First-principles data

Al3 Mg1 Y2 Zn4 (P-4m2); r2SCAN; formation energy relative to the convex hull: 40 meV atom⁻¹; cohesion energy: 3.04 eV/atom; electronic DOS g(E_F): 0.33 per eV per atom; Sommerfeld parameter γ from the bare DOS at E_F: 7.8 mJ/(mol K²); crystallographic density D_x: 4.78 g/cm3
Ga1 In6 Mg12 (R-3); r2SCAN; formation energy relative to the convex hull: 94 meV atom⁻¹; cohesion energy: 2.03 eV/atom; electronic DOS g(E_F): 0.41 per eV per atom; Sommerfeld parameter γ from the bare DOS at E_F: 18.4 mJ/(mol K²); crystallographic density D_x: 4.00 g/cm3
B20 NiSi (P213), (001)-plane biaxial strain: -3%; PBEsol+DMFT; electronic specific-heat coefficient γ: 1.202 mJ/(mol K²); vs experiment: unstrained NiSi (Pnma): Sommerfeld coefficient 1.73 mJ/(mol K²)
La2 Rh1 Sn8 (P4/mmm); r2SCAN; formation energy relative to the convex hull: 41 meV atom⁻¹; cohesion energy: 4.07 eV/atom; electronic DOS g(E_F): 0.32 per eV per atom; Sommerfeld parameter γ from the bare DOS at E_F: 8.4 mJ/(mol K²); crystallographic density D_x: 7.78 g/cm3; energy of formation including the spin-orbit interaction: -0.492 eV/atom